Computed values

r²SCAN predicts that Zn2SiO4 (zinc silicate) (P2_1/c) has a density of 4.97 g/cm³ and a cohesive energy of 4.91 eV/atom. Experimentally, Zn2SiO4 (willemite, R-3) has a density of 4 g/cm³ (specific gravity of mineral).
r²SCAN+rVV10 gives amorphous As–S (16 at.% As and 84 at.% S) (remark: a learned potential made the glass) a density of 2.37 g/cm³.
r²SCAN+U gives CuNOF4 (Cc) a density of 3.41 g/cm³ and an energy above competing phases of -9 meV/atom.
r²SCAN predicts that BaAlNbO5 (C2/c) (remark: elastically unstable) has a density of 4.96 g/cm³.
r²SCAN+rVV10 predicts that amorphous AlSiNaOx (Al:Si:Na = 55:29:16) (remark: a learned potential made the glass) has a density of 2.63 g/cm³.
r²SCAN gives AgTe3 (Im-3m) a density of 7.13 g/cm³, an energy above competing phases of 28 meV/atom, a cohesive energy of 2.43 eV/atom and a states at Fermi level of 0.63 per eV per atom.
r²SCAN gives LaCuSe3 (R-3c) a density of 6.481 g/cm³, a mean distance to the nearest neighbour of 2.627 Å, a lattice constant a of 7.364 Å, a lattice constant c of 14.38 Å and a mean distance from the Se site to its 2 nearest neighbours of 2.528 Å.
r²SCAN+rVV10 gives HgCdPCl (Pmma) a density of 5.74 g/cm³, an energy above competing phases of 52 meV/atom and a cohesive energy of 2.29 eV/atom.
r²SCAN+U gives CuMn(CO3)2 (P-1) a density of 4.02 g/cm³ and an energy above competing phases of 4 meV/atom.
HSE gives ordered YIn0.5Ga0.5CO (P3m1) (2/2 superlattice) a density of 5.965 g/cm³, a mean distance to the nearest neighbour of 2.138 Å, a lattice constant a of 3.528 Å, a lattice constant c of 21.61 Å, a mean distance from Ga to its 4 nearest neighbours of 2.092 Å and a mean distance from In to its 4 nearest neighbours of 2.220 Å.
r²SCAN+D4 predicts that AgSbSe2 (silver antimony selenide) (Pnma) has a density of 6.05 g/cm³ and an energy above competing phases of 24 meV/atom. As measured, AgSbSe2 (halite, Fm-3m) has a density of 6.6 g/cm³.
r²SCAN gives CaNb18O45 (C2/m) a density of 4.59 g/cm³, an energy above competing phases of 34 meV/atom, a cohesive energy of 6.72 eV/atom and a states at Fermi level of 0.19 per eV per atom.
r²SCAN+U predicts that Na2PbNiO4 (P4122) has a density of 6.64 g/cm³ and an energy above competing phases of 20 meV/atom.
r²SCAN predicts that KAgAlGaS4 (I-4) has a density of 3.264 g/cm³, a mean distance to the nearest neighbour of 2.409 Å, a lattice constant a of 5.299 Å, a lattice constant c of 13.47 Å, a mean distance from Ga to its 4 nearest neighbours of 2.308 Å and a mean distance from Al to its 4 nearest neighbours of 2.279 Å.
r²SCAN predicts that CaLaAlO4 (I4mm) has a density of 5.30 g/cm³, an energy above competing phases of 29 meV/atom and a cohesive energy of 6.47 eV/atom.
r²SCAN predicts that KBa5BiZn3Ge5O21 (P2_1) has a density of 5.08 g/cm³ and an energy above competing phases of 35 meV/atom.
r²SCAN gives LaPtAu (P-62m) a density of 12.97 g/cm³, a cohesive energy of 5.27 eV/atom and a states at Fermi level of 0.529 per eV per atom.
r²SCAN gives CaHf2B6 (P6/mmm) a density of 8.05 g/cm³, an energy above competing phases of 40 meV/atom, a cohesive energy of 6.57 eV/atom and a states at Fermi level of 0.19 per eV per atom.
r²SCAN+rVV10 predicts that amorphous InSnAlOx (In:Sn:Al = 71:18:11) (remark: a learned potential made the glass) has a density of 6.49 g/cm³.
r²SCAN predicts that CoTi2WN5 (P3m1) has a density of 7.18 g/cm³, a cohesive energy of 5.89 eV/atom and a states at Fermi level of 0.49 per eV per atom.
r²SCAN predicts that YFeSbO6 (C2) has a density of 5.44 g/cm³, an energy above competing phases of 47 meV/atom and a cohesive energy of 5.33 eV/atom.
r²SCAN+rVV10 predicts that KCo4Sb12 (Im-3) has a density of 7.61 g/cm³, an energy above competing phases of 2 meV/atom, a cohesive energy of 3.37 eV/atom and a states at Fermi level of 0.20 per eV per atom.
r²SCAN gives MgAl2Si2 (P-3m1) a density of 2.341 g/cm³, a mean distance to the nearest neighbour of 2.557 Å, a lattice constant a of 4.064 Å, a lattice constant c of 6.670 Å and a mean distance from the Mg site to its 6 nearest neighbours of 2.861 Å. In the lab, MgAl2Si2 (P-3m1) shows a = 4.05, c = 6.74 Å (nanostructure).
B3LYP predicts that Ba7TiW8O32 (I-4) has a density of 6.14 g/cm³ and an energy above competing phases of 61 meV/atom.
r²SCAN gives La5Ge4 (Pnma) a density of 6.27 g/cm³, an energy above competing phases of 13 meV/atom, a cohesive energy of 4.86 eV/atom and a states at Fermi level of 0.29 per eV per atom.
r²SCAN gives Bi2Ge3Se6 (R3m) a density of 6.29 g/cm³, an energy above competing phases of 86 meV/atom, a cohesive energy of 3.09 eV/atom and a states at Fermi level of 0.17 per eV per atom.
r²SCAN predicts that La6Al2O (Fm-3m) (uniaxial strain ε = -0.75% along [110]) has a density of 5.815 g/cm³, a mean distance to the nearest neighbour of 2.738 Å, a shortest distance from Al to its first shell of neighbours of 3.551 Å, a longest distance from Al to its first shell of neighbours of 3.584 Å and a mean transverse strain of 0.179 %.
r²SCAN+rVV10 predicts that LaCuTe2 (P2_1/c) has a density of 6.83 g/cm³, an energy above competing phases of 45 meV/atom and a cohesive energy of 4.51 eV/atom.
r²SCAN gives Zn2CrWN4 (P3m1) (2/2 superlattice) a density of 8.755 g/cm³, a mean distance to the nearest neighbour of 1.970 Å, a lattice constant a of 2.861 Å, a lattice constant c of 22.62 Å, a mean distance from W to its 6 nearest neighbours of 2.099 Å and a mean distance from Cr to its 6 nearest neighbours of 2.023 Å.
r²SCAN gives Zr4GaGe7 (Pmm2) a density of 7.18 g/cm³, an energy above competing phases of -7 meV/atom, a cohesive energy of 5.03 eV/atom and a states at Fermi level of 0.23 per eV per atom.
r²SCAN+rVV10 gives InZrSbO6 (P321) a density of 6.37 g/cm³, an energy above competing phases of 19 meV/atom and a cohesive energy of 5.61 eV/atom.
HSE gives pyrochlore-type lanthanum zirconate (ε_biax = +1% in the (001) plane) a density of 5.991 g/cm³, a mean distance to the nearest neighbour of 2.170 Å, a shortest distance from O to its first shell of neighbours of 2.102 Å, a longest distance from O to its first shell of neighbours of 2.344 Å and a strain normal to the (001) plane of -0.779 %. As measured, unstrained La2Zr2O7 (pyrochlore, Fd-3m) has a density of 6.0941 g/cm³ (ceramic, theoretical density from XRD cell, X-ray lattice parameter).